DFT results

ZnK₂SiO₄ [I4̄] | HSE06 hybrid DFT | calculated direct gap Eg^dir 5.72 eV
Ga₃ZnTc₅Si₆ [P1̄] | HSE06 hybrid DFT | calculated E_gap 1.10 eV
ZnCdS2 [P-4m2] | DFT (PBEsol) | isotropic aggregate VS 2.286 km/s | θD^el 273.8 K
YCaNaF₆ [P312] | r2SCAN meta-GGA | ρ_calc 3.22 g cm⁻³ | decomposition energy (negative if stable) 111 meV/atom | cohesive energy 5.38 eV/atom
YKS₂ [R3̄m], +1.5% biaxial strain parallel to (0001), zero out-of-plane strain | DFT (PBEsol) | average in-plane normal stress (+ tensile, − compressive) 1.740 GPa
IrI₃F₂ [C2/m] | rev-vdW-DF2 | average volume per atom 24.7 Å³ per atom
Li₃As [P6₃/mmc] | DFT (PBE) | reciprocal of the direction-averaged inverse hole effective mass 0.478 m₀
NiCuRu [P3m1] | PET-OMat-S (machine-learned potential) | elastic stiffness coefficient c44 76.63 GPa | ν_VRH 0.299 | longitudinal wave speed cL in a polycrystal 5.659 km/s | isotropic aggregate VS 3.031 km/s | θD^el 436.1 K
bcc Rb, -0.8% biaxial strain parallel to (001) | DFT (PBEsol) (remark: doubtful: the k-mesh, or the interpolation on it, may be too coarse) | phonon resistivity ρph perpendicular to c at T = 300 K 14.46 μΩ-cm | phonon contribution to the c-axis resistivity at 300 K 13.82 μΩ-cm | λep 0.170 | mean free path of electrons at 300 K 18.41 nm [measured: unstrained Rb (Im-3m): resistivity 12.8 μΩ cm (polycrystal, 293 K, handbook value); unstrained Rb (bcc, Im-3m): resistivity 12.5 μΩ cm (293.15 K)]
cubic BaF2 [Fm-3m] | BLYP+D3 | average volume per atom 20.4 Å³ per atom [measured: volume 19.86 Å³/atom (diffraction)]
GaInScN₃ [P3m1] | DFT-LDA | effective mass of electrons 0.36 m₀
SnO₂H₂ [C2/c] | HSE06 hybrid DFT | calculated E_gap 2.38 eV
Nb₃Sr₂LiO₁₀ [I4̄m2] | r2SCAN meta-GGA | magnetization M 0.00 μ_B/atom
MnPb₂Se₂Te [P3m1] | PET-OMat-S (machine-learned potential) | modulus of rigidity (Hill average) 18.98 GPa | isotropic Young's modulus in the Voigt–Reuss–Hill (VRH) scheme 49.63 GPa | elastic stiffness coefficient c11 64.13 GPa | elastic stiffness coefficient c12 28.49 GPa | elastic stiffness coefficient c13 34.37 GPa | elastic stiffness coefficient c33 63.49 GPa
TlSe-type InGaTe2 [I4/mcm] | r2SCAN meta-GGA | ρ_calc 5.90 g cm⁻³ | decomposition energy (negative if stable) 103 meV/atom | cohesive energy 2.80 eV/atom | density of states at the Fermi level 0.00 per eV per atom
ZrSiC₂ [R3m] | HSE06@PBE | calculated Eg (direct) 1.817 eV